DFT results

Compound & Symmetry & Case & Method & Remark & Result & expt. \\
\hline
wakefieldite (yttrium vanadate) & - & (001) in-plane biaxial strain of -4.5%, no out-of-plane cell relaxation & DD-r2SCANH & - & calculated electronic band gap 5.55 eV & unstrained YVO4 (zircon, I41/amd): band gap = 3.8 eV (single crystal, optical absorption and reflectance) \\
N2 O1 Sr1 W1 & P1, triclinic & V_{O}, 1a (0.49, 0.0, 0.04) & r2SCAN with HSE06 band edges & further charges may be stable & E(2+/0) - E_VBM 1.18 eV; E_CBM - E(2+/0) 0.22 eV & - \\
Al1 Au4 La1 Mg2 & R-3m, rhombohedral & - & DFT (r2SCAN) & - & mean Bader effective charge QB of La 1.67 e; mean Bader effective charge QB of Mg 1.57 e; mean Bader effective charge QB of Au -1.63 e; mean Bader effective charge QB of Al 1.68 e & - \\
La1 Pd1 Te1 & P-6m2, hexagonal & - & r2SCAN+rVV10 & - & C11 160 GPa; C12 92.8 GPa; C13 54.8 GPa; C33 100 GPa; C44 45.5 GPa & - \\
O8 Ru3 & P2_1/c, monoclinic & - & DFT (r2SCAN) & - & K0 121 GPa & - \\
Ge1 Sc6 Sn2 & P-62m, hexagonal & - & DFT (r2SCAN) & - & (ρλ)_max (worst transport axis) 115 ×10⁻¹⁶ Ω m²; degree of spin polarization of the current 84 % & - \\
Hf2Se (dihafnium selenide) & P6_3/mmc, hexagonal & - & DFT (r2SCAN) & - & unscreened plasma frequency 2.2 eV; rms Fermi velocity 0.33 ×10⁶ m/s; Fermi-level density of states g(EF) summed over spin 0.37 per eV per atom; electron-phonon interaction constant λel-ph 0.26; transport electron-phonon coupling constant 0.28; λtr-weighted median phonon energy 12 meV & - \\
Cs1 K2 Rb1 S2 & P4mm, tetragonal & - & WC & - & calculated electronic band gap 2.24 eV & - \\
La6Ge2Te3Se & C2/m & - & r2SCAN+rVV10 & - & Ge 4p electron count per atom (filled states) 3.0; normalized first moment of the occupied Ge 4p projected density of states about EF -1.38 eV; Te 5s electron count per atom (filled states) 1.6; normalized first moment of the occupied Te 5s projected density of states about EF -11.84 eV; Te 5p electron count per atom (filled states) 4.4; normalized first moment of the occupied Te 5p projected density of states about EF -3.56 eV & - \\
Se2 Te1 & P4_12_12, tetragonal & - & DFT (PBEsol) & doubtful & average high-frequency dielectric constant 25.07; directionally averaged long-wavelength refractive index 5.007 & - \\
B1 O1 Ti3 & Cmcm, orthorhombic & - & DFT (r2SCAN) & - & absorptive part of the interband relative permittivity at 3 eV 14; absorptive part of the interband relative permittivity at 5 eV 8.7 & - \\
Ce1 Co1 Ga5 & P4/mmm, tetragonal & - & DFT (r2SCAN) & - & electric field gradient (EFG) Vzz at cobalt nuclei -1.54 ×10²¹ V/m²; (Vxx − Vyy)/Vzz at the Co site 0.00; size of the Co NMR quadrupolar coupling CQ 15.6 MHz; highest nuclear quadrupole resonance frequency of cobalt 3.35 MHz & - \\
Ag2 Be1 S4 Ti1 & I-42m, tetragonal & uniaxial strain ε = -1% along [100] & PET-OMat-S (machine-learned potential) & - & cell volume per atom 20.4 Å³ per atom & - \\
NiC4N6 (nickel(II) dicyanamide) & P4_2/mnm, tetragonal & - & hybrid DFT (HSE06) & - & calculated smallest valence-to-conduction band separation at the same k-point 4.34 eV & - \\
F2 Li1 O2 Ta1 & P2_1/c, monoclinic & - & DFT (r2SCAN) & - & formation energy relative to the convex hull 7 meV per atom; crystal binding energy relative to isolated atoms 6.07 eV atom⁻¹; volumetric mass density 6.31 g cm⁻³; ΔHf (incl. SOC) -3.236 eV atom⁻¹ & - \\
I8 K1 Rb1 Tl2 & I-4, tetragonal & - & r2SCAN+rVV10 & - & heat of formation -0.79 eV atom⁻¹ & - \\